DFT results

Ni12AlP3 [P4/mmm] (at 12 GPa) was studied in hybrid DFT (HSE06), where its computed band gap equals 0.00 eV.
Within DD-RSH-CAM, Sr<sub>3</sub>ZrTi<sub>2</sub>O<sub>9</sub> [P-3m1, #164] is found to have a computed band gap of 4.77 eV.
ScSiBi<sub>4</sub> [Cmcm, #63] was studied in r2SCAN+rVV10, where its computed band gap equals 0.00 eV.
Within DFT (r2SCAN), ordered Co<sub>2</sub>FeSn<sub>0.25</sub>Si<sub>0.75</sub> [Pm-3m, #221] is found to have a computed band gap of 0.00 eV.
Within hybrid DFT (HSE06), Rb<sub>2</sub>AgAuC<sub>4</sub> [Pmmm, #47] (periodic 1/1 multilayer) is found to have a computed band gap of 3.27 eV.
Within DFT-PBEsol, ordered AgAlSe<sub>1.5</sub>S<sub>0.5</sub> [C2, #5] is found to have a computed band gap of 1.28 eV.
Within hybrid DFT (HSE06), ordered Rb<sub>0.5</sub>Li<sub>0.5</sub>NH<sub>2</sub> [Pnma, #62] is found to have a computed band gap of 4.11 eV.
DyOI [P4/nmm, #129] was studied in hybrid DFT (HSE06) (remark: 4f levels left out), where its computed band gap equals 4.45 eV.
When Cd0.25Zn0.75O (alloy, P63mc) is measured, the band gap is 2.46 eV (film, near-band-edge luminescence). Within PBE0, ordered Cd<sub>0.25</sub>Zn<sub>0.75</sub>O [P-4m2, #115] is found to have a computed band gap of 2.48 eV.
Within hybrid DFT (HSE06), TaPt<sub>2</sub>Ni [I-4m2, #119] is found to have a computed band gap of 0.00 eV.
BaPaTaS<sub>6</sub> [P-31c, #163] was studied in hybrid DFT (HSE06), where its computed band gap equals 2.44 eV.
Within hybrid DFT (HSE06), Sc<sub>4</sub>SiSeS<sub>2</sub> [P2/m, #10] is found to have a computed band gap of 0.00 eV.
Yb(CO<sub>3</sub>)(OH) [P2<sub>1</sub>2<sub>1</sub>2<sub>1</sub>, #19] was studied in hybrid DFT (HSE06), where its computed band gap equals 4.48 eV.
ZrSn<sub>3</sub>O<sub>8</sub> [Cm, #8] was studied in DFT (r2SCAN), where its computed band gap equals 2.70 eV.
Within hybrid DFT (HSE06), ordered YTe<sub>0.25</sub>Se<sub>0.75</sub> [Pm-3m, #221] is found to have a computed band gap of 0.00 eV.
LaYbYHfSe<sub>6</sub> [R3, #146] was studied in hybrid DFT (HSE06), where its computed band gap equals 1.67 eV.
Li<sub>2</sub>(OH)Cl [P4mm, #99] was studied in hybrid DFT (HSE06), where its computed band gap equals 7.05 eV.
Ba<sub>2</sub>Mn(OH)<sub>6</sub> [P2<sub>1</sub>/c, #14] was studied in hybrid DFT (HSE06), where its computed band gap equals 3.94 eV.
TlInNpCl<sub>6</sub> [P4<sub>2</sub>nm, #102] was studied in hybrid DFT (HSE06), where its computed band gap equals 2.15 eV.
C<sub>4</sub>H<sub>10</sub>HgS<sub>2</sub> [C2/c, #15] was studied in hybrid DFT (HSE06), where its computed band gap equals 3.95 eV.
Within hybrid DFT (HSE06), CdBeS2 [I-42d] is found to have a computed band gap of 3.52 eV.
Within hybrid DFT (HSE06), Tl3CeAc2Se6 [C2/m] is found to have a computed band gap of 2.27 eV.
Within hybrid DFT (HSE06), GdY15O24 [C2] is found to have a computed band gap of 5.59 eV.
Within HISS, ZrNbTiN<sub>3</sub> [P6<sub>3</sub>22, #182] is found to have a computed band gap of 0.00 eV.
ordered Mg<sub>0.5</sub>Cd<sub>0.5</sub>S [I4<sub>1</sub>/amd, #141] was studied in WC, where its computed band gap equals 0.77 eV.
SrFe<sub>2</sub>S<sub>4</sub> [I422, #97] was studied in hybrid DFT (HSE06), where its computed band gap equals 2.37 eV.
In experiments on InP (F-43m), the band gap is 1.35 eV (sphalerite, at Γ). zinc-blende InP [F-43m, #216] (at the r2SCAN+rVV10 geometry) was studied in HSE06, changed by as much as spin-orbit coupling changes the semilocal one, where its computed band gap equals 1.39 eV.
WMo<sub>2</sub> [P-1, #2] (pressure: 10 GPa) was studied in WC, where its computed band gap equals 0.00 eV.
Within GW (G₀W₀@HSE06), Mo3WO12 [Cm] (+3% biaxial strain in the (001) plane) is found to have a computed band gap of 4.08 eV.
Tl<sub>2</sub>DyBiS<sub>4</sub> [P2/m, #10] was studied in r2SCAN+rVV10 (remark: 4f levels left out), where its computed band gap equals 0.98 eV.
MnCo [Pm-3m, #221] (biaxial ε<sub>∥</sub> = +2.4%, (110) plane) was studied in hybrid DFT (HSE06), where its computed band gap equals 0.00 eV.
Within hybrid DFT (HSE06), Sr<sub>2</sub>ZnPBi [Cmc2<sub>1</sub>, #36] (pressure: 4 GPa) is found to have a computed band gap of 0.42 eV.